r2SCAN predicts that SnNa2F6 (space group No. 136) has an E_hull of 0.0 meV per atom, a cohesive energy (E_coh) of 4.13 eV/atom, a mass per unit volume of 3.61 g/cm^3 and a spin-orbit-corrected formation energy per atom of -2.936 eV/atom. In experiments on SnNa2F6 (tetragonal), the density is 3.64 g/cm³.

r²SCAN with HSE06 band edges predicts that a missing In atom in TaInSr2O6 (space group No. 12) (remark: further charges may be stable) has a number of unpaired spins in charge state +3 of 0.00, a number of unpaired spins in charge state +2 of 1, a number of unpaired spins in charge state +1 of 0.00 and a number of unpaired spins in charge state -3 of 0.00.

HSE06 predicts that an In–vacancy defect pair (In_Ga–v_Ga) in beta-Ga2O3 (space group No. 12) (remark: In_Ga–v_Ga(+1) can rearrange into a lower defect; In_Ga–v_Ga can rearrange into a lower defect; the host may rearrange around In_Ga–v_Ga(+1); v_Ga(+2) can rearrange into a lower defect; the host may rearrange around v_Ga(+2); v_Ga can rearrange into a lower defect) has an E_bind for Fermi level at the host's own trapped hole's level (positive = bound) of -1.05 eV.

r²SCAN+rVV10 gives cubic Ca2Ta2O7(110) on a tetragonal ZrO2(001) substrate, coincidence cell 3 a work per unit area to separate the interface into two free surfaces of 1.15 J/m2, a shortest nearest-neighbour distance across the interface of 2.01 Å and an interfacial dipole of -1.41 eV.

r2SCAN gives Nd5CSe4 (space group No. 12) (remark: 4f levels left out) a calculated band-gap energy of 0.00 eV.

LMBJ gives PbRhNb (space group No. 216) a me* of 0.21 m_e.

rev-vdW-DF2 predicts that Mn2GeBr6 (space group P-31m) (P-31m order with 33% unlike pairs) has a calculated band-gap energy of 1.41 eV.

PBEsol predicts that a (1 0 0) slab of alpha-WNbLiO6 (9.4 Å thick layer) has a surface electron affinity of 4.69 eV.

r2SCAN gives ZrScGe (space group No. 139) an average volume per atom of 20.0 Å^3/atom.

r2SCAN gives Ni4Hf3Sb2As2 (space group No. 121) an incompressibility of 126 GPa.

r2SCAN gives IrTe2 (space group No. 12) a ρ(300 K) of 30.0 micro-ohm cm. As measured, it has a resistivity of 120 μΩ cm (polycrystal, 300 K, PPMS resistivity).

r2SCAN predicts that CdCu2GeSe2S2 (space group No. 5) has a S-site Vzz of 11.7 ×10²¹ V/m², a ηQ(S) of 0.24, an absolute value of the nuclear quadrupole coupling constant of sulfur of 19.7 MHz and a highest S NQR frequency of 9.92 MHz.

r²SCAN+rVV10 predicts that CdCeFrTe3 (space group No. 63) has a calculated smallest direct gap of 1.07 eV and a calculated E_gap with SO coupling of 1.02 eV.

r2SCAN predicts that NbTaHf2C4 (space group No. 10) has an elastic tensor component C11 of 563 GPa, an elastic tensor component C12 of 137 GPa, an elastic tensor component C13 of 158 GPa, an elastic tensor component C22 of 567 GPa, an elastic tensor component C23 of 159 GPa and an elastic tensor component C33 of 543 GPa.

PBEsol predicts that Y2AgAsTe2 (space group No. 119) has a minimum optical phonon frequency ω_min at the Γ point (imaginary modes negative) of 15.86 cm-1.

HSE06 gives an Au substitutional on Y in amorphous Y–O (40 at.% Y and 60 at.% O) (remark: this method failed its lab check; a learned potential made the glass) a site-to-site spread (1σ) of the (0/-1) transition level above the valence band maximum of 0.26 eV, a site-to-site spread (1σ) of the (-1/-2) transition level above the valence band maximum of 0.24 eV and a site-to-site spread (1σ) of the (0/-2) transition level above the valence band maximum of 0.22 eV.